Simulation summary

PBEsol predicts that tetragonal TaPt8 (#139) has a lowest zone-center optical phonon frequency (negative if imaginary) of 91.46 cm⁻¹. r²SCAN predicts that tetragonal AgGa5S8 (#111) has an electron DOS effective mass of 0.26 m0, a N_C (300 K) of 3.3e+18 cm^-3, a CB1–CB2 separation of 0.69 eV, a hole eff. mass of 1.2 m0, a valence band DOS mass of 4.6 m0 and a valence-band effective DOS at 300 K of 2.5e+20 cm^-3. HSE06 predicts that a La-on-Y substitution in 2H-YCuO2 (#194) (1 in 8) has a theoretical width of the largest electronic gap close to E_F of 3.818 eV and a theoretical HOMO-LUMO energy gap ΔE_HL of 3.818 eV. Measurements on undoped YCuO2 (phase not stated) find an optical gap of 3.5 eV. r²SCAN with HSE06 band edges predicts that a vacancy on the O sublattice in rhombohedral Sr2Zr7O16 (#148) (site 6c at 0 0 0.43) (remark: further charges may be stable) has a ZPL (h⁺ capture at q = 0) of 4.03 eV, an average phonon energy for hole capture in charge state 0 of 52 meV and an emission peak energy for radiative hole capture in charge state 0 of 3.05 eV. r²SCAN gives tetragonal Ba2C (#123) a nearest-neighbour spacing d(C–C) of 1.27 Å, a NN Ba–C separation of 2.82 Å and a nearest-neighbour spacing d(Ba–Ba) of 4.31 Å. SevenNet-l3i5 (machine-learned potential) gives monoclinic Rh3Co4Ni (#6) a formation energy of 0.02 eV per atom. r²SCAN gives tetragonal Cu3SiS4 (#121) a ħω_p (intraband, unscreened) of 2.59 eV, a minimum principal-axis bare plasma energy ħω_p,min of 2.49 eV, a lowest bulk plasmon energy of 1.34 eV, a transparency window width above the plasmon energy of 0.00 eV, a solar absorptance α_s (opaque) of 72 % and a daylight transmittance of a 10 nm film of 89 %. rMS-RPBEl gives CaCu3Si2 (P6/mmm) a theoretical bandgap of 0.00 eV. r²SCAN+rVV10 predicts that tetragonal La2MgCoSb (#123) has an interband part of Im ε(ω) at a photon energy of 0.5 eV of 24, an interband part of Im ε(ω) at a photon energy of 0.75 eV of 36, an interband part of Im ε(ω) at a photon energy of 1 eV of 25, an interband part of Im ε(ω) at a photon energy of 1.25 eV of 24, an interband part of Im ε(ω) at a photon energy of 1.5 eV of 17 and an interband part of Im ε(ω) at a photon energy of 2 eV of 13. PET-OMat-S (machine-learned potential) predicts that monoclinic HfTiNi2Si8 (#10) has a volume per atom of 15.3 Å³ per atom. HSEsol gives monoclinic Ni3Sn4 (#12) a shear modulus of a randomly oriented polycrystal of 60.2 GPa, an orientation-averaged Young's modulus of 156 GPa, an isotropic transverse contraction ratio of 0.294, a c11 of 224 GPa, a c12 of 87.4 GPa and a c13 of 74.1 GPa. When Ni3Sn4 (C2/m) is measured, the shear modulus is 45 GPa, the Young's modulus is 135.3 GPa and the Poisson's ratio is 0.33 (static compression test). AM05 gives L12 ZrRh3 (#221) a shear modulus of a randomly oriented polycrystal of 127 GPa, an orientation-averaged Young's modulus of 324 GPa, an isotropic transverse contraction ratio of 0.274, a c11 of 356 GPa, a c12 of 181 GPa and a c13 of 181 GPa. DD-r²SCANH predicts that α-CF4 (at 4 GPa) has a theoretical lowest direct bandgap of 17.51 eV. r²SCAN predicts that orthorhombic Y2ScAl (#44) has a real dielectric function ε_1(633 nm) of 0.66 and an imaginary dielectric function ε_2(633 nm) of 18. r²SCAN+rVV10 predicts that Cs2Tl3InI6 (C2/m) has an E_hull of 52 meV atom⁻¹, an atomization energy per atom of 2.66 eV per atom, a mass per unit volume of 5.24 g/cm³ and a formation enthalpy with spin-orbit coupling of -0.948 eV per atom. r²SCAN predicts that monoclinic Zr18Co5Sn4 (#6) has a theoretical bandgap of 0.00 eV. r²SCAN+rVV10 predicts that monoclinic Ca2ZnBiAs (#11) has a shear modulus μ of 18.6 GPa, an elastic modulus (E) of 47.5 GPa, a Poisson's ratio of 0.28, a mass per unit volume of 5.10 g/cm³, a hydrostatic bulk modulus of 32.6 GPa and a universal elastic anisotropy index of 2.2. r²SCAN+rVV10 predicts that tetragonal K2TlInTe4 (#121) has an effective hole mass parallel to the ab plane of 0.57 m0 and a hole effective mass along [001] of 1.3 m0. HSE06 gives the (101) surface plane of tetragonal LaAgOSe (#129) (11.2 Å film) a theoretical lowest direct bandgap of 1.938 eV. r²SCAN predicts that orthorhombic La2Co2Ag (#65) has a n(La 5d) per atom summed over filled states of 2.4, a centre of gravity of the occupied La 5d states with respect to the Fermi energy of -1.88 eV, a n(La 4f) per atom summed over filled states of 0.2, a centre of gravity of the occupied La 4f states with respect to the Fermi energy of -1.46 eV, a n(Co 3d) per atom summed over filled states of 7.8 and a centre of gravity of the occupied Co 3d states with respect to the Fermi energy of -2.04 eV. r²SCAN predicts that orthorhombic ZrTi2Al3 (#65) has an absolute value of the nuclear quadrupole coupling constant of titanium of 10.6 MHz and a highest nuclear quadrupole resonance frequency of titanium of 2.27 MHz. r²SCAN+rVV10 predicts that rock-salt PrAs has a R at λ = 450 nm of 35 %, a R at λ = 550 nm of 33 %, a R at λ = 633 nm of 35 % and a R at λ = 650 nm of 35 %. r²SCAN gives tetragonal Mn2ZrSe4 (#91) an E_hull of 44 meV atom⁻¹, an atomization energy per atom of 4.35 eV per atom and a mass per unit volume of 5.06 g/cm³. r²SCAN predicts that LaScIn (P4/nmm) has a DOS at E_F of 0.46 per eV per atom. r²SCAN predicts that monoclinic Zr2Ti2N3 (#12) has a plasma energy of 3.64 eV, a root-mean-square Fermi velocity of 3.68 ×10⁵ m/s, a figure of merit ρ_0λ of 14.9 ×10⁻¹⁶ Ω m², a minimum plasma energy ħω_p of 3.27 eV, a highest plasma frequency ω_p in any direction of 4.04 eV and a resistivity–mean free path product along the best axis of 12.0 ×10⁻¹⁶ Ω m². r²SCAN with HSE06 band edges gives a vacancy on the O sublattice in orthorhombic BaSbO(BO3) (#62) (site 4c at 0.41 0.25 0.58, in the growth that favours it most) (remark: further charges may be stable) a formation energy (E_F = E_g/2) of 1.23 eV. r²SCAN+U gives monoclinic CuNiO2 (#12) a formation energy of -1.01 eV per atom. HSE06 gives a N-on-O substitution in trigonal AlSiO3 (#162) an acceptor ionization energy (0/1−) of 2.17 eV and a charge-state transition level (0/1−) under the CBM of 4.64 eV. r²SCAN gives tetragonal MnZn2 (#141) a plasma energy of 4.41 eV, a root-mean-square Fermi velocity of 4.26 ×10⁵ m/s, a figure of merit ρ_0λ of 11.9 ×10⁻¹⁶ Ω m², a minimum plasma energy ħω_p of 3.00 eV, a highest plasma frequency ω_p in any direction of 4.97 eV and a resistivity–mean free path product along the best axis of 9.54 ×10⁻¹⁶ Ω m². r²SCAN with HSE06 band edges predicts that a native Ge interstitial in tetragonal BeGeP2 (#122) (remark: further charges may be stable) has a charge-state transition level (2+/0) referenced to the VBM of 0.84 eV and a charge-state transition level (2+/0) under the CBM of 0.78 eV. SevenNet-0 (machine-learned potential) predicts that cubic Cu3N (#221) (+3.6% shear strain between [001] and [110]) has a ΔE vs. the undeformed cell of 1.033 meV atom⁻¹ and a shear stress of 0.663 GPa. PET-OMat-S (machine-learned potential) predicts that NbRhZn (I4mm) has a lowest zone-center optical phonon frequency (negative if imaginary) of 164.7 cm⁻¹.